SrIr2In9 intermetallic [P6/mmm] by LDA → density of states within about 0.4 eV of the Fermi energy 0.326 states/eV per atom
Zr4S5Te3 [P3m1] by BEEF-vdW → density of states within about 0.4 eV of the Fermi energy 0.364 states/eV per atom
TiNbRu2 intermetallic [C2/m] by revTPSS → density of states within about 0.4 eV of the Fermi energy 1.127 states/eV per atom
Sr2Au3Al4Sb [P-4m2], In substituting for Au (4-fold site), 1 in 12 by LDA → density of states within about 0.4 eV of the Fermi energy 0.400 states/eV per atom
BaCaPd10 intermetallic [Pmmm], neutral missing Pd atom (site 4 of 5), supercell of 24 atoms by r2SCAN → density of states within about 0.4 eV of the Fermi energy 0.845 states/eV per atom
MgScIrPt intermetallic [P4mm], neutral missing Mg atom, supercell of 32 atoms by r2SCAN → density of states within about 0.4 eV of the Fermi energy 0.266 states/eV per atom
barium zinc copper hydride Ba4ZnCuH12 [Cmmm] by PBEsol (remark: doubtful: it relaxed to a cell whose proportions differ from the given one's by over 8%) → density of states within about 0.4 eV of the Fermi energy 0.129 states/eV per atom, mixing energy relative to Ba2CuH6 and Ba2ZnH6 in the I4/mmm structure 7.699 meV/atom
FePt3 intermetallic [P4/mmm] by OFR2 → density of states within about 0.4 eV of the Fermi energy 0.873 states/eV per atom, highest spin magnetic moment among all atomic sites 3.367 μ_B; vs experimental value: FePt3 (Pm-3m): ordered moment = 3.3 μB (for Fe, neutron diffraction)
NbSn2Te2S2Se2 [Cm] by rev-vdW-DF2 → density of states within about 0.4 eV of the Fermi energy 0.341 states/eV per atom
Co [Fm-3m], spins tetrahedral by WC → density of states within about 0.4 eV of the Fermi energy 2.330 states/eV per atom, highest spin magnetic moment among all atomic sites 0.001 μ_B, relative energy vs. the run started with all spins parallel 139.2 meV per Co atom; vs experimental value: Co (cubic close-packed (fcc), nanocrystalline, Fm-3m): ordered moment = 1.8 μB (film, 21.6 nm, for Co, 300 K, SQUID magnetometry)
lanthanum chromium iridium phosphide La2CrIr3P4 [P-4m2] by mBEEF (remark: not the ground state) → density of states within about 0.4 eV of the Fermi energy 0.351 states/eV per atom, spin polarization near EF 6.64 %, highest spin magnetic moment among all atomic sites 3.180 μ_B
strontium iridium germanide Sr2IrGe [R3m], Ni atom occupying an Ir lattice site, Ni doping level: 25% by LDA → density of states within about 0.4 eV of the Fermi energy 0.838 states/eV per atom
NiAgIn4 intermetallic [P4/nbm], 1/1 superlattice by vdW-DF3-opt1 → density of states within about 0.4 eV of the Fermi energy 0.462 states/eV per atom
CoNiGa2 [P4/mmm] by HSE06 → density of states within about 0.4 eV of the Fermi energy 0.173 states/eV per atom, spin polarization near EF 21.79 %, highest spin magnetic moment among all atomic sites 1.583 μ_B
Hf2Ru intermetallic [I4/mmm] by PBEsol → density of states within about 0.4 eV of the Fermi energy 0.963 states/eV per atom
MnVRh2 intermetallic [P4/mmm], 2/2 superlattice by PBEsol (remark: not the ground state) → density of states within about 0.4 eV of the Fermi energy 1.197 states/eV per atom, spin polarization near EF 9.35 %, highest spin magnetic moment among all atomic sites 1.802 μ_B
Hf2V4CN5 [P3m1] by r2SCAN → density of states within about 0.4 eV of the Fermi energy 0.611 states/eV per atom
TiTeH2 [Cm] by PBEsol → density of states within about 0.4 eV of the Fermi energy 0.282 states/eV per atom, highest zone-center phonon frequency of the computed cell 1192 1/cm
WCr2PtP [P4/mmm] by WC → density of states within about 0.4 eV of the Fermi energy 1.149 states/eV per atom, highest spin magnetic moment among all atomic sites 2.374 μ_B
yttrium iridium gallium silicide Y2Ir3GaSi4 [C222], Pb atom occupying a Si lattice site (site 3 of 3), on 1 of 12 sublattice sites by r2SCAN → density of states within about 0.4 eV of the Fermi energy 0.425 states/eV per atom
Hf4Se7Te [P3m1] by r2SCAN+D3(BJ) → density of states within about 0.4 eV of the Fermi energy 0.153 states/eV per atom
ZrTaNbN [P21/m], 2 + 2 superlattice by r2SCAN → density of states within about 0.4 eV of the Fermi energy 0.673 states/eV per atom
La5PSe4 [I4/mmm], neutral missing La atom (next to 1 P and 5 Se), supercell of 30 atoms by PBEsol → density of states within about 0.4 eV of the Fermi energy 0.456 states/eV per atom
chromium silver zinc selenide Cr4AgZnSe8 [F-43m] by LDA → density of states within about 0.4 eV of the Fermi energy 0.334 states/eV per atom, spin polarization near EF 69.98 %, highest spin magnetic moment among all atomic sites 2.730 μ_B